DFT results

formula  symmetry  system  method  remark  calculated band gap [eV]  experimental value
rhombohedral Zn8PtCa3  No. 166  -  r2SCAN  -  0.00  -
orthorhombic ErSI  No. 59  -  HSE06  4f levels left out  3.46  -
cubic NbLuRa2O6  No. 225  -  HSE06  -  4.52  -
rhombohedral ordered GaAs0.5Sb0.5  No. 160  -1% biaxial strain in the (10-10) plane  r2SCAN  -  0.00  unstrained GaAs0.5Sb0.5 (alloy, F-43m): band gap = 0.81 eV
hexagonal calcium monophosphide  No. 189  -  GW (G₀W₀@r2SCAN)  -  1.45  -
trigonal VNpHgI6  No. 149  -  HSE06  -  1.07  -
C15 Cr2Ta  -  -2% uniaxial strain along [111]  HSE06  -  0.00  -
Mg2GaVO6  R3  on the lattice of Mg2InVO6  HSE06  -  3.45  -
cubic Pt2Tl2O7  No. 227  -  HSE06  -  2.00  -
monoclinic NaSbTe2  No. 15  -  HSE06  -  0.60  NaSbTe2 (alloy, Fm-3m): band gap = 0.47 eV
NaLiBeF4  Pnma  -  HSE06  -  9.97  -
hexagonal NiRu3Mo2  No. 187  +2.25% shear strain between [11-20] and [1-100]  HSE06  -  0.00  -
monoclinic SiCH2Cl3  No. 14  -  HSE06  -  6.89  -
monoclinic dicesium carbonate  No. 14  -  HSE06  -  5.08  -
rhombohedral HgCaAsCl  No. 166  -  HSE06+D3(BJ)  -  0.61  -
Y2Ni2Sb  P4/mbm  -  r2SCAN  -  0.00  -
monoclinic Ni6Ru4Co3Fe  No. 6  -  r2SCAN  -  0.00  -
NaBeP  P-6m2  -  TPSSh  -  1.26  -
monoclinic CoAcF6  No. 12  -  HSE06  -  4.22  -
Mn2MoN  R3m  -  PBEsol  -  0.00  -
orthorhombic Ba2ZnAsBi  No. 36  -  WC  -  0.00  -
HoO(NO3)  Pcca  -  HSE06  4f levels left out  4.49  -
monoclinic Ag5Mg  No. 12  -  PBEsol  -  0.00  -
RuOs3Ge4  R3  -  HSE06  -  0.81  -